Simulation summary

trigonal magnesium orthogermanate (#164) / HSE06+BSE / binding energy of the lowest zero-momentum exciton 0.705 eV / refractive index at 589 nm including excitonic effects 1.817 [experimental value: Mg2GeO4 (Fd-3m): refractive index 1.769 (powder, at 589 nm, grain immersion in white light)]
TiGeO4 (I-4), +1.5% biaxial strain in the (001) plane, other dimensions held / HSE06+BSE / binding energy of the lowest zero-momentum exciton 2.207 eV / lowest optically allowed excitonic transition energy 4.328 eV / refractive index at 589 nm including excitonic effects 1.728
CO2 (P42/mnm), at 4 GPa / G0W0+BSE / binding energy of the lowest zero-momentum exciton 4.497 eV / refractive index at 589 nm including excitonic effects 1.534 [experimental value: CO2 (cubic) at ambient pressure: refractive index 1.4 (at 589 nm, solid CO2)]
orthorhombic MgNiO2 (#47), -3% axial strain in the [001] direction / HSE06+BSE / binding energy of the lowest zero-momentum exciton 3.474 eV
TiGe2O6 (P-31m) / HSE06+BSE / binding energy of the lowest zero-momentum exciton 0.720 eV / lowest optically allowed excitonic transition energy 3.515 eV / refractive index at 589 nm including excitonic effects 2.321
orthorhombic yttrium sulfide fluoride (#62) / HSE06+BSE / binding energy of the lowest zero-momentum exciton 0.672 eV / lowest optically allowed excitonic transition energy 3.721 eV / refractive index at 589 nm including excitonic effects 2.331
triclinic iodine(III) chloride (#2) / HSE06+BSE / binding energy of the lowest zero-momentum exciton 1.514 eV
monoclinic SrH2SnO2BrCl (#8) / G0W0+BSE / binding energy of the lowest zero-momentum exciton 0.522 eV / lowest optically allowed excitonic transition energy 3.794 eV / refractive index at 589 nm including excitonic effects 2.110
CH3F2NOS (P-1) / HSE06+BSE / binding energy of the lowest zero-momentum exciton 3.078 eV / lowest optically allowed excitonic transition energy 5.319 eV / refractive index at 589 nm including excitonic effects 1.606
trigonal BaSWO6 (#143) / HSE06+BSE / binding energy of the lowest zero-momentum exciton 1.796 eV / lowest optically allowed excitonic transition energy 3.445 eV / refractive index at 589 nm including excitonic effects 1.988
monoclinic BaSeP2O8 (#12) / HSE06+BSE / binding energy of the lowest zero-momentum exciton 0.838 eV / lowest optically allowed excitonic transition energy 3.726 eV / refractive index at 589 nm including excitonic effects 1.983
tetragonal germanium(IV) sulfide (#122) / HSE06+BSE / binding energy of the lowest zero-momentum exciton 0.587 eV / lowest optically allowed excitonic transition energy 3.329 eV / refractive index at 589 nm including excitonic effects 2.561 [experimental value: GeS2 (amorphous): refractive index 2.2 (at 589 nm)]
rhombohedral ordered MgZr0.5Ti0.5O3 (#146), (11-20) in-plane biaxial strain of +2% / HSE06+BSE / binding energy of the lowest zero-momentum exciton 1.118 eV / lowest optically allowed excitonic transition energy 4.419 eV / optical absorption threshold at 10 per micron 4.386 eV / reflectance (589 nm) 14.23 % / real refractive index (589 nm) 2.211
β-BaHfP2O8, (0001) in-plane biaxial strain of -0.75% / HSE06+BSE / binding energy of the lowest zero-momentum exciton 1.059 eV / refractive index at 589 nm including excitonic effects 1.790
wolframite-type scandium orthotantalate / HSE06+BSE / binding energy of the lowest zero-momentum exciton 0.689 eV / lowest optically allowed excitonic transition energy 5.217 eV / refractive index at 589 nm including excitonic effects 2.277
tetragonal titanium orthosilicate (#88), keeping the ZrSiO4 lattice / HSE06+BSE / binding energy of the lowest zero-momentum exciton 0.618 eV / lowest optically allowed excitonic transition energy 3.263 eV / refractive index at 589 nm including excitonic effects 2.523